Calculated properties

PuHIBr in R3m by r²SCAN+rVV10 → exfoliation energy (E_exf) 13.8 meV/Å^2, E_exf per atom 48 meV per atom, work function difference ΔΦ between the two faces of the monolayer 0.05 eV
rutile germanium oxide in P4_2/mnm, F_{O} center by HSE06 (remark: shallow levels aren't counted) → only stable charge state 1 e
Mn4C in Pm-3m by r2SCAN → bulk modulus K 103 GPa
SrCaBiTaO6 in P2_1 by r2SCAN → bulk modulus K 123 GPa
Sb7PS12 in Pm by TM (remark: doubtful: it includes the strain energy of another functional's geometry) → mixing enthalpy with respect to Pnma Sb2S3 and Pnma P2S3 16.01 meV per atom
C18H17ClO2S in P-1 by r²SCAN+rVV10 → Cl quadrupolar coupling constant C_Q (absolute value) 68.3 MHz, highest zero-field quadrupole resonance frequency of the Cl nuclei 34.2 MHz
β-Ga1.25Al0.75O3/β-In0.5Al1.5O3 interface, strained to β-In0.5Al1.5O3 (010) by a dielectric-dependent hybrid+SOC (remark: this method failed a lab check: barrier for holes) → valence band lineup (β-Ga1.25Al0.75O3 measured from β-In0.5Al1.5O3) 0.294 eV
La2Ni4Sb2CN in C2/m, uniaxial strain ε = -0.75% along [010] by r2SCAN → density of states within about 0.2 eV of the Fermi energy 0.677 states/eV per atom, E_strain 0.408 meV per atom, uniaxial normal stress (compression negative) -0.924 GPa
Bi3InSn2Se8 in C2/m by r²SCAN+rVV10 → E_hull 8 meV per atom, atomisation energy per atom 3.26 eV per atom, density ρ 6.76 g/cm^3, heat of formation with spin-orbit effects included -0.425 eV per atom [measured: density 6.954 g/cm³ (monoclinic, calculated from X-ray cell)]
C15 LaPt2 in Fd-3m by r2SCAN → rigidity modulus 65 GPa, tensile modulus 170 GPa
Tl3CeSb3Se8 in R-3m by r²SCAN+rVV10 → 6s-projected electron count per Tl site in the occupied bands 1.9, centre of gravity of the occupied Tl 6s states with respect to the top of the valence band -5.00 eV, 6p-projected electron count per Tl site in the occupied bands 1.0, 5d-projected electron count per Ce site in the occupied bands 2.1, 4f-projected electron count per Ce site in the occupied bands 1.0, centre of gravity of the occupied Ce 4f states with respect to the top of the valence band -1.41 eV
SrNiRuGe2 in I-4m2 by PBEsol → atomic volume 18.0 Å³ per atom
ZrCo2Zn20 in Fd-3m by r2SCAN → rigidity modulus 67.1 GPa, tensile modulus 169 GPa, transverse contraction ratio 0.26, density ρ 7.84 g/cm^3, incompressibility K 116 GPa, A_U 0.06
KInP2S7 in C2, holes by HSE06+SOC → peak relaxation-time-normalized power factor at 300 K 12 ×10¹⁰ W/(m K² s), peak relaxation-time-normalized power factor at 600 K 17 ×10¹⁰ W/(m K² s), peak relaxation-time-normalized power factor at 900 K 19 ×10¹⁰ W/(m K² s)
La2O(CN2)2 in C2/c, (110) surface, ending in N over C, from the bulk band edges by r2SCAN → surface electron affinity 2.25 eV
Bi12NbO20 in I23 by r²SCAN+rVV10 → degree of flatness of the equilibrium particle shape 1, Wulff shape elongation 1, nanoparticle formation energy (size 5 nm) -1.407 eV per atom
rock-salt lead(II) telluride, start: r²SCAN by G0W0's levels and their symmetry (from r²SCAN, with HSE06's spin-orbit coupling) → classification margin from one-shot GW 0.31 eV, E_inv (G0W0, negative for inverted bands) 0.31 eV
diamond (carbon), Si_{C}-As_{C} complex by HSE06 → total magnetization for charge state q = +1 0 μ_B, total magnetization for charge state q = -1 0 μ_B
CaRhGa3 in I4mm by r2SCAN → unscreened plasma frequency 5.74 eV, Fermi velocity v_F (rms) 6.86 ×10⁵ m/s, λ × ρ_0 10.9 ×10⁻¹⁶ Ω m², lowest free-carrier plasma energy 5.37 eV, ω_p,max 5.92 eV, product of bulk resistivity and mean free path (ρ_0λ) along the optimal axis 10.3 ×10⁻¹⁶ Ω m²
CsCl-type CaPd in Pm-3m, (110) surface, 7.4 Å film by r2SCAN → surface energy σ 0.83 J/m^2
Ta5Nb4Al in C2/m by r2SCAN → ΔH_f -0.06 eV per atom
YTi in Pbcm by r2SCAN → net magnetization 0.00 μB per atom
NaCaAlTeO6 in P2_1, ion: Mn2+, site: Ca by a hybrid's calculation of manganese's light (HSE06 ΔSCF on r²SCAN+U's structure, scaled to measurement) → emission energy E_em of Mn²⁺ 2.21 eV
Nb3S5 in P1, p-type carriers by r²SCAN+SOC (remark: The undoped crystal's own electrons and holes change the coefficient by 10 μV/K or more up to 10²⁰ per cm³ at 300 K, up to 10²⁰ at 600 K and up to 10²¹ at 900 K, and the second set's often at heavier doping and lower temperature too. Those values hang on the overlap, and on giving electrons and holes the same relaxation time. r2SCAN can close a real gap. HSE06 gives these bands no gap) → peak relaxation-time-normalized power factor at 300 K 4.2 ×10¹⁰ W/(m K² s), peak relaxation-time-normalized power factor at 600 K 10 ×10¹⁰ W/(m K² s), peak relaxation-time-normalized power factor at 900 K 18 ×10¹⁰ W/(m K² s)